formula  symmetry  case  functional  remark  result  expt.
delafossite CrPdO2  -  -  HSE06+D3  -  spin moment of Cr 2.40 μB  ordered moment = 2.2 μB (for Cr, at 2 K, by neutron diffraction, on a single crystal)
V2Gd5O12  C2  at a temperature of 300 K  r²SCAN+U  -  lattice thermal conductivity within one 100 nm grain (a) 4.0 W/(m K); lattice thermal conductivity within one 100 nm grain (b) 4.4 W/(m K); lattice thermal conductivity within one 100 nm grain (c) 3.4 W/(m K)  -
PbLiCsSe2  C2/m  -  r²SCAN+rVV10  -  hole mass (along b) 1.2 m_e; hole mass (normal to the bc plane) 1.7 m_e; hole mass (along c) 35 m_e  -
CoSi2(110) (Fm-3m) on top of LaAlO3(110) (Pm-3m)  -  -  r²SCAN+rVV10 with HSE06 band edges  this method failed a lab check: a barrier's change between two metals on one substrate  electron barrier 0.79 eV; hole barrier 4.08 eV  -
MoP2(010) (Cmc2_1) grown on BP(100) (F-43m)  -  -  r²SCAN+rVV10  -  shortest distance across 1.96 Å  -
Sc3Te4  Pbam  -  r²SCAN+rVV10  -  elastic constant (C44) 30.4 GPa; elastic constant (C55) 42.0 GPa; elastic constant (C66) 42.2 GPa  -
TaB2(10-11) (P6/mmm) grown on TiS3(001) (P2_1/m)  -  -  r²SCAN+rVV10  this method failed a lab check: work of separation  work of separation 0.97 J/m²  -
triclinic Chevrel phase Mo6EuS8  -  -  r2SCAN  -  volume 18.9 Å³ per atom  volume = 18.67 Å³/atom (40 K, diffraction)
InCu2  Fd-3m  -  r2SCAN  -  electrons per atom (filled shells, Cu 3d) 9.8; band centre from the Fermi level (filled shells, Cu 3d) -3.01 eV; electrons per atom (filled shells, In 5s) 1.2; band centre from the Fermi level (filled shells, In 5s) -5.91 eV; electrons per atom (filled shells, In 5p) 2.5; band centre from the Fermi level (filled shells, In 5p) -3.96 eV  -
Rh3Mg2Sb  P-3m1  -  r2SCAN  -  colour CIELAB (L*) 76; colour CIELAB (a*) -2; colour CIELAB (b*) 2; colour CIELAB (C*) 3  -
Rb2Au2ZrSe4  C222  -  r²SCAN+rVV10  -  electron mass (along b) 0.25 m_e; electron mass (along a) 0.28 m_e; electron mass (along c) 0.31 m_e  -
Pt3RhV2  Pmm2  -  r²SCAN+SOC  -  density of states within about 0.2 eV of the Fermi level 0.770 states/eV per atom  -
Ta5Al3  Cmmm  -  r2SCAN  -  nearest neighbours (Ta–Al) 2.77 Å  -
W5NbTa4  P4/mmm  -  r2SCAN  -  volume 16.8 Å³ per atom  -
Mn6GePo4  I4/mmm  -  r²SCANh  -  band gap by r2SCANh 1.12 eV; excess of the least direct gap over the band gap by r2SCANh 0.17 eV  -
Sr3BaO8  Pmm2  [001]–[100] shear strain: +1.12%  TASK  -  median energy of the optical transitions 11.73 eV  -
lacunar spinel Mo4GaS8  F-43m  -  r2SCAN  -  energy above hull 0.0 meV/atom; cohesive energy 4.69 eV/atom; density 5.03 g/cm³  -
CuIr2La2  Immm  -  r2SCAN  -  shear modulus 23.5 GPa; Young's modulus 65.9 GPa; Poisson ratio 0.40; density 11.3 g/cm³; hydrostatic bulk modulus 111 GPa; universal anisotropy index 1.7  -
NiScGe  P-62m  -  r²SCAN+rVV10  -  energy of formation -0.82 eV per atom  -
Ag5CuPt2  I4/mmm  -  HSE06  -  theoretical band gap 0.00 eV  -
C2/m Ga4GeO8(20-1) on P63mc PbI2(0001) [4H polytype]  -  -  r²SCAN+rVV10 with HSE06 band edges  -  valence offset (film less substrate) -3.24 eV  -
PdAgBaF6  P1  -  r2SCAN  -  volume 14.2 Å³ per atom  -
AgNi2Zr2  P4/mbm  -  r2SCAN  -  energy of formation -0.36 eV per atom  -
Ti7Zn2In3  Fmmm  -  r2SCAN  -  largest spin moment within a sphere 0.99 μB  -
Ga9Co4La11  Cmmm  -  r2SCAN  -  electrons per atom (filled shells, Ga 4s) 1.2; band centre from the Fermi level (filled shells, Ga 4s) -5.98 eV; electrons per atom (filled shells, Ga 4p) 2.0; band centre from the Fermi level (filled shells, Ga 4p) -1.65 eV  -
ZnBaB2O5  C2  -  r2SCAN  -  bulk modulus 61 GPa  -
Cu4CaBa2O8  Cmmm  -  r2SCAN  -  mean Bader basin volume (Ba) 21.8 Å³; mean Bader basin volume (Ca) 11.0 Å³; mean Bader basin volume (Cu) 11.1 Å³; mean Bader basin volume (O) 12.7 Å³  -
CuPt-ordered In2AsP  -  -  r²SCAN+rVV10  -  energy above hull 6 meV/atom; cohesive energy 3.33 eV/atom; density 5.20 g/cm³  -
amorphous antimony-tellurium (48 at.% Sb and 52 at.% Te)  -  -  r²SCAN+rVV10  a learned potential made the glass; its conductivities tend to be high  Cahill-Pohl minimum thermal conductivity at 300 K 0.23 W/(m K); Cahill-Pohl minimum thermal conductivity at high temperature 0.24 W/(m K); longitudinal speed of sound 2.21 km/s; transverse speed of sound 1.18 km/s  -
Cd2GeSiP4  I-4  point defect Ge_Cd, Wyckoff site 2a, x = 0, y = 0, z = 0  r²SCAN with HSE06 band edges  -  emission width at 300 K (hole capture at charge 0) 0.31 eV  -
Zr4HfN  C2/c  -  r2SCAN  -  states at the Fermi level 0.62 per eV per atom  -
V3Na5Cl12  P-62m  -  r²SCAN+U  -  mean Bader basin volume (Na) 9.6 Å³; mean Bader basin volume (V) 10.7 Å³; mean Bader basin volume (Cl) 29.4 Å³  -